Computed values

With GW (G0W0 from PBE), we obtain for zinc-blende SiGe (-2.4% equibiaxial strain in (001)) a calculated direct band gap of 2.675 eV.
Calculations on the (010) surface of VO(AsO4) (space group C2) with DD-RSH-CAM, with the vacuum from r2SCAN+rVV10 yield an E_vac − E_VBM (DD-RSH-CAM) of 10.97 eV and a depth of the DD-RSH-CAM conduction band minimum below the vacuum level of 5.98 eV.
Calculations on GdMnO₄ (space group I4₁/amd) with r2SCAN+U yield a calculated electronic band gap with the voids filled by Li atoms of 0.73 eV.
In the lab, Bi2Se3 (R-3m) shows a volume of 28.38 Å³/atom (diffraction). With r2SCAN+rVV10, we obtain for Bi₂Se₃ (bismuth selenide) (space group C2/m) a cell volume per atom of 30.9 A^3/atom.
With r2SCAN+rVV10, we obtain for NaBe₁₃ (space group Fm-3c) a formation energy per atom of 0.04 eV/atom.
Calculations on Li₃ScSb₂ (space group P-3m1) with r2SCAN yield a density ρ of 4.35 g cm⁻³, a decomposition energy (negative if stable) of 11 meV atom⁻¹, a cohesive energy E_c of 3.17 eV/atom and an electronic density of states at the Fermi level N(E_F) of 0.06 per eV per atom.
In experiments on LuN (Fm-3m), the band gap is 1.55 eV (rock-salt). With PBEsol, we obtain for LuN (space group Fm-3m) a calculated bandgap of 0.00 eV.
Calculations on hexagonal PtPb with PET-OMAD-S (machine-learned potential) yield a modulus of rigidity (Hill average) of 21.93 GPa, an E_VRH of 61.21 GPa, an elastic stiffness coefficient c11 of 110.7 GPa, an elastic stiffness coefficient c12 of 91.88 GPa, an elastic stiffness coefficient c13 of 74.12 GPa and an elastic stiffness coefficient c33 of 194.1 GPa.
With r2SCAN, we obtain for Ti₃FeCo₂ (space group P4/mmm) a formation energy per atom of -0.35 eV/atom.
With r2SCAN, we obtain for Hg₄B₄O₈·H₂O (space group C2) a density ρ of 6.04 g cm⁻³, a decomposition energy (negative if stable) of 42 meV atom⁻¹ and a cohesive energy E_c of 4.57 eV/atom.
With r2SCAN, we obtain for KFe2N2 (space group I4/mmm) a density ρ of 3.81 g cm⁻³, a cohesive energy E_c of 4.04 eV/atom and an electronic density of states at the Fermi level N(E_F) of 0.264 per eV per atom.
With PBEsol, we obtain for Al₂PSb (space group P-4m2) (uniaxial [001] strain of -0.75%) a direction-averaged hole mass m_h (harmonic mean) of 0.236 mₑ, a modulus of rigidity (Hill average) of 35.97 GPa, an E_VRH of 91.74 GPa, an elastic stiffness coefficient c11 of 123.8 GPa and an elastic stiffness coefficient c12 of 29.90 GPa.